DFT-r2SCAN predicts that ScPtZn<sub>3</sub> (Pm-3m) has a calculated band gap including spin-orbit coupling of 0.00 eV. r²SCAN+rVV10 gives 1T-vanadium(IV) sulfide (remark: has imaginary modes; without LO-TO splitting) a highest optical phonon frequency at Γ of 393 1/cm. In the lab, it shows a highest zone-centre phonon of 390 cm⁻¹ (powder, 5 K, far-infrared absorption in a CsI pellet). DFT-HSE06 gives Ga5O7(OH) (P63mc) an electronic dielectric constant of 3.62, a refraction index of 1.90, an optical anisotropy Δn of 0.048, a sub-bandgap reflectance of 0.097 and an electronic polarizability of 14.8 Å³ per formula unit. Tersoff (force field) predicts that gallium monoarsenide (GaAs) (P4<sub>2</sub>/mnm) (under biaxial strain of +3.6% in the (001) plane, other dimensions fixed) has a lowest optical phonon frequency at Γ (imaginary shown as negative) of 40.53 1/cm. r²SCAN+U+rVV10 gives CsHgMoCl<sub>6</sub> (P312) a maximum spin moment within an atomic sphere of 2.15 μ_B. DFT (LDA) gives Ca2RhNiZn (Imm2) (remark: doubtful: it includes the strain energy of another functional's geometry) an enthalpy of formation of -0.37 eV/atom. r²SCAN+rVV10 predicts that Cd<sub>3</sub>BeSe<sub>4</sub> (P-43m) has a crystallographic density D<sub>x</sub> of 5.48 g/cc, an E<sub>hull</sub> (compound itself excluded from the hull) of 37 meV atom⁻¹ and an energy of cohesion of 3.08 eV/atom. DFT-r2SCAN gives KCu<sub>2</sub>F<sub>8</sub> (I422) a V<sub>zz</sub>(K) of -1.57 ×10²¹ V/m², an electric field gradient asymmetry η at the potassium nucleus of 0.00, a K quadrupolar coupling magnitude of 2.29 MHz, a highest K NQR frequency of 1.14 MHz, a V<sub>zz</sub>(Cu) of -16.1 ×10²¹ V/m² and an electric field gradient asymmetry η at the copper nucleus of 0.36. r²SCAN+rVV10 gives Fr3Ca2I7 (I4/mmm) an enthalpy of formation of -1.80 eV/atom. B1WC gives BiIn<sub>3</sub>Se<sub>6</sub> (Pm) a calculated minimum direct band gap of 1.844 eV. DFT-r2SCAN gives Na<sub>4</sub>PuO<sub>4</sub>(OH)<sub>3</sub>·2H<sub>2</sub>O (P-1) an enthalpy of formation of -1.63 eV/atom. r²SCAN+rVV10 with HSE06 band edges predicts that the 2D heterostructure WS<sub>2</sub>/In2Se3-tet has a conduction-band offset (WS<sub>2</sub> minus In<sub>2</sub>Se<sub>3</sub>-tet) of 0.169 eV.